Computed values

Within WC, iron aluminum boride (Fe2AlB2) in Cmmm, no. 65 (+3.6% uniaxial strain along [100]) is found to have a density of states within about 0.2 eV of the Fermi energy of 0.435 states/eV per atom, a DOS spin polarization near EF of -5.38 % and a max. atomic spin moment ms of 1.288 Bohr magnetons. Experimentally, unstrained Fe2AlB2 (orthorhombic Fe2AlB2 type, Cmmm) has an ordered moment of 1 μB (powder, for Fe, magnetometry). Within DFT (PBEsol), a (0001) film of Rh2Pd3 (about 11 Å thick ({111} on the underlying cubic axes), with Cu for the outermost Rh) is found to have a density of states within about 0.2 eV of the Fermi energy of 1.146 states/eV per atom. Within rev-vdW-DF2, tin tantalum molybdenum sulfide (SnTaMoS6) in P3m1, no. 156 (at 3 GPa) is found to have a density of states within about 0.2 eV of the Fermi energy of 0.329 states/eV per atom. Within DFT (PBEsol), the Co-Pd-Cu compound Co2Pd2Cu3 in Imm2, no. 44 (+2% uniaxial strain along [100]) is found to have a density of states within about 0.2 eV of the Fermi energy of 1.056 states/eV per atom, a DOS spin polarization near EF of -69.42 %, a max. atomic spin moment ms of 1.839 Bohr magnetons, a total energy per atom referenced to zero strain of 2.886 meV/atom and a uniaxial stress σ (positive in tension) of 3.570 GPa. Within HSE06 hybrid DFT, the Rh-Ni-Al compound RhNiAl2 in Fm-3m, no. 225 is found to have a density of states within about 0.2 eV of the Fermi energy of 0.432 states/eV per atom and a mean carrier speed at the Fermi energy of 7.240 10⁵ m/s. A (110)-oriented surface of Mg-Zr-Pd-Ag compound MgZrPdAg in F-43m, no. 216 (13.9 Å film) was studied in r2SCAN+SOC, where its density of states within about 0.2 eV of the Fermi energy equals 0.600 states/eV per atom. Within MS1, Mg2RhAu in Fm-3m is found to have a density of states within about 0.2 eV of the Fermi energy of 0.468 states/eV per atom and a mean carrier speed at the Fermi energy of 5.856 10⁵ m/s. the Ta-Nb-W-Ru compound Ta2NbWRu2 in Cmmm, no. 65 was studied in DFT (PBEsol), where its density of states within about 0.2 eV of the Fermi energy equals 0.712 states/eV per atom. Within optB86b-vdW, a (010)-oriented surface of Ru-Rh-Co-Al compound RuRh2Co2Al5 in Cm, no. 8 (8.2 Å film) is found to have a density of states within about 0.2 eV of the Fermi energy of 0.642 states/eV per atom. Within TASK, a nanosheet of iron lead oxide (FePbO3) in R-3, no. 148 (1 layer) is found to have a density of states within about 0.2 eV of the Fermi energy of 0.210 states/eV per atom, a DOS spin polarization near EF of 100 % and a max. atomic spin moment ms of 3.695 Bohr magnetons. Within r2SCAN+SOC, the Lu-Au-In compound Lu2Au2In in P4/mbm, no. 127 (remark: doubtful) is found to have a density of states within about 0.2 eV of the Fermi energy of 0.523 states/eV per atom. Within r2SCAN meta-GGA, δ′-NbN in P63/mmc (at 2.5 GPa) is found to have a density of states within about 0.2 eV of the Fermi energy of 0.178 states/eV per atom, a mean carrier speed at the Fermi energy of 4.624 10⁵ m/s, a G_Hill of 218.6 GPa, a polycrystalline Young's modulus (Hill) of 541.5 GPa, an elastic constant C11 of 636.2 GPa and an elastic constant C12 of 231.0 GPa. When NbN (hexagonal) at ambient pressure is measured, the Young's modulus is 480 GPa. When NbN (phase not stated) at ambient pressure is measured, the shear modulus is 156 GPa (isotropic average). ordered Hf0.2Ti0.8C in C2/m, no. 12 was studied in rev-vdW-DF2, where its density of states within about 0.2 eV of the Fermi energy equals 0.149 states/eV per atom. the V-Pd-Au compound VPd2Au in P4/mmm, no. 123 was studied in HSE06 hybrid DFT, where its density of states within about 0.2 eV of the Fermi energy equals 0.696 states/eV per atom and its mean carrier speed at the Fermi energy equals 4.670 10⁵ m/s. the Mn-Fe-Ni compound Mn2FeNi in I-4m2, no. 119 was studied in DFT (PBEsol) (remark: doubtful), where its density of states within about 0.2 eV of the Fermi energy equals 0.871 states/eV per atom, its mean carrier speed at the Fermi energy equals 2.850 10⁵ m/s, its DOS spin polarization near EF equals 5.36 %, its G_Hill equals 128.1 GPa, its polycrystalline Young's modulus (Hill) equals 311.4 GPa and its elastic constant C11 equals 296.5 GPa. Within r2SCAN meta-GGA, Ca2Rh3 in Immm is found to have a density of states within about 0.2 eV of the Fermi energy of 0.583 states/eV per atom, a DOS spin polarization near EF of -29.44 %, a max. atomic spin moment ms of 0.533 Bohr magnetons, a direction-averaged Drude plasma frequency of 4.744 eV and a directionally averaged resistivity–mean free path product of 13.99 10⁻¹⁶ Ω m². CoAuSn4 in P4/mmm was studied in DFT-LDA, where its density of states within about 0.2 eV of the Fermi energy equals 0.477 states/eV per atom. Within DFT (PBEsol), nickel disilicide in Pnnm, no. 58 is found to have a density of states within about 0.2 eV of the Fermi energy of 0.289 states/eV per atom. Within LAK, rock-salt titanium monocarbide in Fm-3m, no. 225 (+1% uniaxial strain along [110]) is found to have a density of states within about 0.2 eV of the Fermi energy of 0.119 states/eV per atom. Zr6SiAs2 in P-62m, no. 189 (on the lattice of Zr6SiSb2) was studied in DFT-LDA, where its density of states within about 0.2 eV of the Fermi energy equals 0.454 states/eV per atom. the Mg-Cu-Zn compound Mg2Cu3Zn3 in Amm2, no. 38 was studied in vdW-DF2 (remark: doubtful: this method may have relaxed the cell to another structure than the given one), where its density of states within about 0.2 eV of the Fermi energy equals 0.283 states/eV per atom. Cr4Ru in I4/m was studied in r2SCAN meta-GGA, where its density of states within about 0.2 eV of the Fermi energy equals 1.081 states/eV per atom. Within HSE06 hybrid DFT, Mo2ZrS4Te2 in P-3m1 is found to have a density of states within about 0.2 eV of the Fermi energy of 0.131 states/eV per atom. barium tin bismuth oxide (Ba2SnBiO6) in Fm-3m, no. 225 was studied in DFT (PBEsol), where its density of states within about 0.2 eV of the Fermi energy equals 0.110 states/eV per atom, its G_Hill equals 75.48 GPa, its polycrystalline Young's modulus (Hill) equals 190.3 GPa, its elastic constant C11 equals 261.5 GPa, its elastic constant C12 equals 68.18 GPa and its elastic constant C44 equals 63.93 GPa. Within OFR2, ordered NiGe0.25Si0.75 in P4mm, no. 99 is found to have a density of states within about 0.2 eV of the Fermi energy of 0.297 states/eV per atom. A (001)-oriented surface of Nb-Au compound NbAu2 in I4/mmm, no. 139 (18.1 Å film) was studied in HISS, where its density of states within about 0.2 eV of the Fermi energy equals 0.561 states/eV per atom. ZrTiHfN3 in Imm2 (on the lattice of ZrTiNbN3) was studied in DFT-LDA, where its density of states within about 0.2 eV of the Fermi energy equals 0.368 states/eV per atom. the Nb-Au compound NbAu3 in Pmmn, no. 59 was studied in AM05, where its density of states within about 0.2 eV of the Fermi energy equals 0.370 states/eV per atom. Within HSE06 hybrid DFT, RuRhGa2 in P4/mmm is found to have a density of states within about 0.2 eV of the Fermi energy of 0.209 states/eV per atom, a mean carrier speed at the Fermi energy of 9.811 10⁵ m/s, a G_Hill of 110.5 GPa, a polycrystalline Young's modulus (Hill) of 285.0 GPa, an elastic constant C11 of 369.8 GPa and an elastic constant C12 of 155.3 GPa. Within DFT-LDA, gupeiite (triiron silicide) (-1.6% uniaxial strain along [001]) is found to have a density of states within about 0.2 eV of the Fermi energy of 1.060 states/eV per atom, a mean carrier speed at the Fermi energy of 1.652 10⁵ m/s, a DOS spin polarization near EF of 47.35 %, a max. atomic spin moment ms of 2.271 Bohr magnetons, a total energy per atom referenced to zero strain of 1.523 meV/atom and a uniaxial stress σ (positive in tension) of -3.165 GPa. Measurements on unstrained Fe3Si (DO3, Fm-3m) find an ordered moment of 2.2 μB (for Fe, Fe [B] site, 8 Fe neighbours). ScNiNS in P4/mmm was studied in mBEEF, where its density of states within about 0.2 eV of the Fermi energy equals 0.362 states/eV per atom and its mean carrier speed at the Fermi energy equals 5.874 10⁵ m/s. Pt3TeSe3S2 in Cm (-1.5% biaxial strain in the (010) plane) was studied in DFT (PBEsol), where its density of states within about 0.2 eV of the Fermi energy equals 0.218 states/eV per atom, its total energy per atom referenced to zero strain equals 3.689 meV/atom and its mean in-plane stress σ∥ (positive = tensile) equals -1.806 GPa.